YScGaN3 [P3m1], -0.75% biaxial strain in the (0001) plane by DFT-LDA -> me* 0.35 m₀
ThSi2 (thorium disilicide) [I41/amd], (112) face by GGA-PBE -> surface formation energy 0.90 J/m2
K2CdCl4 [I4/mmm] by GGA-PBEsol -> formation energy from the elements -1.60 eV atom⁻¹
FeBe3 [Pm-3m] by GGA-PBE -> density 4.03 g/cm^3, E_hull (compound itself excluded from the hull) 3 meV atom⁻¹, atomization energy per atom 4.23 eV atom⁻¹, DOS(EF) 0.28 per eV per atom
rock-salt potassium fluoride by r2SCAN0 -> formation energy from the elements -2.96 eV atom⁻¹ [expt.: formation enthalpy = -569.5 kJ/mol (298 K)]
GaCsSbBr7 [Cm] by an optimally tuned hybrid (PBE-based, with a spin-orbit correction) -> calculated optimally tuned hybrid-functional separation between the lowest direct gap and the fundamental gap 0.44 eV
Hf3Ti2N5 [R-3m] by GGA-PBE -> cell length a 3.148 Å, lattice parameter c 38.09 Å
Th2BaTeSe4 [Pmc21] by r2SCAN+rVV10 (remark: the crystal is unstable) -> energy to release solid Se 1.57 eV per Se atom
LiMgSb [F-43m] by r2SCAN meta-GGA -> density 3.99 g/cm^3, atomization energy per atom 2.39 eV atom⁻¹, DOS(EF) 0.172 per eV per atom
ReO3 (rhenium trioxide) [P6322] by r2SCAN meta-GGA -> density 8.61 g/cm^3, E_hull (compound itself excluded from the hull) 80 meV atom⁻¹, atomization energy per atom 5.70 eV atom⁻¹, DOS(EF) 0.19 per eV per atom [expt.: ReO3 (Pm-3m): density = 7.43 g/cm³]
VMnO2F4 [P1] by r2SCAN+U (remark: the magnetic order is undecided) -> magnetization M 0.50 μB per atom
delafossite copper gallium oxide [R-3m] by HSE06 hybrid DFT -> calculated direct band gap 3.83 eV [expt.: CuGaO2 (Pna21): band gap = 1.47 eV (powder, diffuse reflectance absorption edge)]
ZnTe doped to 10^18 cm⁻³ with phosphorus, grown at 500 °C in 10^−1 bar of hydrogen with the anion chemical potential a fraction 0 of the way from the anion-poor to the anion-rich limit, and subsequently annealed at 450 °C by VASP (PBEsol) (remark: an upper limit) -> log10 of the compensating charge density in e/cm³ 12
Cu3Rb3Sb2 [R-3m] by r2SCAN+rVV10 -> density 4.74 g/cm^3, E_hull (compound itself excluded from the hull) 97 meV atom⁻¹, atomization energy per atom 2.81 eV atom⁻¹
SnMgAcH [P3m1] by r2SCAN+rVV10 -> magnetization M 0.00 μB per atom
rutile stannic oxide [P42/mnm], gap: HSE06, wavelength: 589, thickness: 500 by r2SCAN with independent particles and HSE06's gap -> electronic contribution to the relative permittivity at the independent-particle level 3.75 [expt.: electronic permittivity = 4.1 (approximate value)]
Y2Tl [P63/mmc] by r2SCAN meta-GGA -> density 7.47 g/cm^3, E_hull (compound itself excluded from the hull) 29 meV atom⁻¹, atomization energy per atom 3.84 eV atom⁻¹, DOS(EF) 0.80 per eV per atom
PdK2As2 [Cmcm] by derived from perturbation theory for the dielectric response (r2SCAN) -> refractive index for light polarised along the slowest principal axis 3.13, average Pd BEC -0.07 e
InAu2TlS4 [P2/m], temperature: 300 by Boltzmann equation in PET-MAD, on a structure that the potential relaxed and DFT didn't -> MLIP-BTE fraction of phonon thermal conductivity arising from intermode tunneling at 300 K 3 %, MLIP-BTE ratio of four-phonon to total scattering for heat-conducting modes at T = 300 K 9 %, MLIP-BTE mean free path Λ50 at 50% thermal conductivity accumulation at 300 K 42.3 nm
Ni3Lu2B6 [Cmmm] by r2SCAN, from the optical spectrum -> plasma frequency of the Drude term 3.42 eV
YKFr2Cl6 [Fm-3m] by r2SCAN+rVV10 -> density 3.81 g/cm^3, E_hull (compound itself excluded from the hull) -7 meV atom⁻¹
molybdic oxide-II, isolated sheet, 1-layer slab by rev-vdW-DF2 -> cleaving energy 0.28 J/m2
PdCl2 (palladium dichloride) [Im-3m] by GGA-PBE -> magnetization M 0.00 μB per atom
PtSrSbH [P3m1] by r2SCAN meta-GGA -> magnetization M 0.00 μB per atom
ReFeLaO6 [P1] by r2SCAN meta-GGA -> cell volume per atom 12.8 Å3/atom
Ni9Co3Mn2P7 [P-6] by r2SCAN meta-GGA (remark: the magnetic order is undecided) -> magnetization M 0.24 μB per atom
D022 Ga3Nb by optB88-vdW -> cell volume per atom 16.4 Å3/atom [expt.: volume = 15.69 Å³/atom (diffraction)]
Al4Sb3P [P-43m] by GGA-PBE -> B0 56 GPa
AlB2-type MgB2 [P6/mmm] by GGA-PBEsol -> C44 77.34 GPa, Voigt-Reuss-Hill Poisson ratio ν_VRH 0.179, vL (polycrystal) 10.93 km/s, aggregate shear-wave velocity VS 6.837 km/s, elastic Debye temperature θD 1060 K [expt.: Poisson's ratio = 0.183 (ceramic, resonant ultrasound spectroscopy), Debye temperature = 965 K (polycrystal, calorimetric)]
FeNiCa2O4 [I4/mmm] by r2SCAN meta-GGA -> magnetization M 0.55 μB per atom
SnGa6Ta2C [R-3m] by GGA-PBEsol -> cell volume per atom 17.2 Å3/atom
TaYCa2O6 [R-3] by HSE06 hybrid DFT -> magnetization M 0.00 μB per atom